First-principles data

r2SCAN predicts that intermetallic LaCoNiGa5 in C2, #5 has a mean density of states in a window of roughly ±0.4 eV centred on EF of 0.394 states/eV per atom.

PBEsol predicts that chromium arsenide (Cr2As) in Fm-3m, #225 (remark: not the ground state) has a mean density of states in a window of roughly ±0.4 eV centred on EF of 1.305 states/eV per atom, a spin polarization ratio near the Fermi energy of 47.49 %, a maximum local spin moment of 1.904 μB, a MCA energy (positive for easy-axis anisotropy) of 0.000 meV/atom, a volumetric magnetocrystalline anisotropy Kmc (positive for easy axis, negative for easy plane) of 0.000 MJ/m³ and an atomic orbital magnetic moment (most magnetic element) of -0.009 μB. When Cr2As (P4/nmm) is measured, the ordered moment is 1.34 μB (for Cr, neutron diffraction).

PBEsol gives PtLa4SeTe2 in Imma, #74 a mean density of states in a window of roughly ±0.4 eV centred on EF of 0.731 states/eV per atom.

PBEsol gives intermetallic Pt4Ag2InGa in P4/mmm, #123 (under biaxial strain of +2% in the (001) plane) a mean density of states in a window of roughly ±0.4 eV centred on EF of 0.288 states/eV per atom, a strain-induced change in total energy of 6.088 meV/atom and an average of the two in-plane principal stresses (tension taken as positive) of 3.140 GPa.

r2SCAN+SOC predicts that an antimony-on-silicon substitution (Sb_{Si}) (site 1 of 4) in hafnium tungsten titanium silicide (HfW2TiSi4) in Pm, #6 (1 of 16 replaced) has a mean density of states in a window of roughly ±0.4 eV centred on EF of 0.364 states/eV per atom.

r2SCAN+SOC predicts that a zinc-on-gold substitution (Zn_{Au}) (site 1 of 3) in gold tin antimonide (AuSnSb) in R3, #146 (1 of 12 replaced) has a mean density of states in a window of roughly ±0.4 eV centred on EF of 0.420 states/eV per atom.

r2SCAN gives a gallium-on-indium substitution (Ga_{In}) in intermetallic CaZnIn in Pnma, #62 (1 of 8 replaced) a mean density of states in a window of roughly ±0.4 eV centred on EF of 0.385 states/eV per atom.

WC gives TaSrP2O8 in C2/m, #12 (under biaxial strain of +2% in the (001) plane) a mean density of states in a window of roughly ±0.4 eV centred on EF of 0.385 states/eV per atom.

HISS gives Pb substituting for Al (site 4 of 4) in ScHf2Al9 in P4/mmm (1 in 36) a mean density of states in a window of roughly ±0.4 eV centred on EF of 0.320 states/eV per atom.

WC predicts that a neutral Hf vacancy in HfTi5C3N3 in P4mm (48-atom cell) has a mean density of states in a window of roughly ±0.4 eV centred on EF of 0.281 states/eV per atom.

PBEsol predicts that a neutral iridium antisite on the palladium site (Ir_{Pd}) (site 1 of 2) in intermetallic IrPd3 in I4/mmm, #139 (32-atom simulation cell) has a mean density of states in a window of roughly ±0.4 eV centred on EF of 1.408 states/eV per atom.

r2SCAN+SOC predicts that a neutral arsenic-site vacancy (V_{As}) (site 2 of 3) in calcium palladium gold arsenide (Ca2Pd3AuAs4) in P-4m2, #115 (40-atom simulation cell) has a mean density of states in a window of roughly ±0.4 eV centred on EF of 0.411 states/eV per atom.